First-principles data

In experiments on CaZn2P2 (P-3m1), the volume is 19.31 Å³/atom (diffraction). trigonal CaZn2P2 [P-3m1] was studied in optB88-vdW, where its average volume per atom equals 19.5 A^3/atom.

orthorhombic Y3Co3Ru [Cmcm] was studied in r2SCAN meta-GGA, where its average volume per atom equals 19.1 A^3/atom.

orthorhombic TiNbAl6 [Cmme] (under 8 GPa pressure) was studied in r2SCAN meta-GGA, where its average volume per atom equals 14.8 A^3/atom.

Within PET-MAD-S 1.6 (machine-learned potential), tetragonal La2Cu3CdSn4 [P-4m2] is found to have an average volume per atom of 22.5 A^3/atom.

tetragonal Co3Si2 [P4/mmm] was studied in DFT (PBEsol), where its average volume per atom equals 10.4 A^3/atom.

CaCuO2 [C2/m] was studied in r2SCAN+U, where its average volume per atom equals 12.1 A^3/atom.

Within r2SCAN meta-GGA, tetragonal BaGa6 [P4/mmm] is found to have an average volume per atom of 22.2 A^3/atom.

Within r2SCAN meta-GGA, Ho2O2Te [I4/mmm] is found to have an average volume per atom of 18.8 A^3/atom.

orthorhombic BaGdAgSe2S [Cmcm] was studied in r2SCAN+rVV10, where its average volume per atom equals 25.9 A^3/atom.

TiGe2N4 [Pnma] was studied in r2SCAN meta-GGA, where its average volume per atom equals 12.2 A^3/atom.

Within r2SCAN+U, rhombohedral ZnMn4F10 [R-3m] is found to have an average volume per atom of 11.3 A^3/atom.

rhombohedral Rh2AuIn4 [R-3m] was studied in r2SCAN meta-GGA, where its average volume per atom equals 21.0 A^3/atom.